Calculated properties

compound, space group, case, functional, remark, result, lab value
MnIrGe, P-62m, -, DFT-r2SCAN, -, ρ_calc 11.79 g/cc; formation energy ΔEcp relative to the most competing phases 7 meV per atom; atomisation energy per atom 5.16 eV atom⁻¹; density of states at the Fermi level 0.26 per eV per atom, -
GaBP2, P-4m2, -, LDA (VWN), doubtful: the gap is so narrow that the bands may be inverted, me* 0.25 m_0, -
PbHgF6, R-3, -, DFT-HSE06, -, calculated band gap Eg 3.08 eV, -
Ba2SbBSe5, C2/m, -, r2SCAN+rVV10, -, magnetic moment 0.00 μB/atom, -
Ga2Br3Cl, Cm, -, r2SCAN+D4, -, magnetic moment 0.00 μB/atom, -
UAu2Si, Cmcm, -, DFT-r2SCAN, -, magnetic moment 0.00 μB/atom, -
ScSb, Fm-3m, on the lattice of ScSe, DFT-PBE, -, average DOS within approximately ±0.2 eV of the Fermi level 0.179 states/eV per atom; Fermi velocity averaged over the Fermi surface 7.890 10⁵ m/s; arithmetic mean of the Voigt and Reuss shear moduli 49.12 GPa; Hill Young's modulus EH 132.3 GPa; elastic stiffness constant C11 347.7 GPa; elastic stiffness constant C12 42.06 GPa, -
CsCl-type LuPd, Pm-3m, -, DFT-PBE, -, ρ_calc 11.42 g/cc; formation energy ΔEcp relative to the most competing phases 8 meV per atom; atomisation energy per atom 4.85 eV atom⁻¹; density of states at the Fermi level 0.56 per eV per atom, -
Sr2Mn2N3, C2/c, -, DFT-PBE, -, E_form -0.58 eV atom⁻¹, -
cubic BAs, F-43m, at 4 GPa, DFT-PBE, -, mean atomic volume 13.6 Å³ per atom, BAs (F-43m) at ambient pressure: volume 13.63 Å³/atom (diffraction)
InAlP2, P-4m2, -3.6% uniaxial deformation along [100], DFT-PBE, -, mean atomic volume 23.0 Å³ per atom, -
Cs3LaBr6, Fm-3m, in the Cs3ErBr6 lattice, DFT-PBEsol, -, average nearest-neighbor distance 3.176 angstrom; La-site bond length averaged over the 6 nearest neighbours 2.850 angstrom, -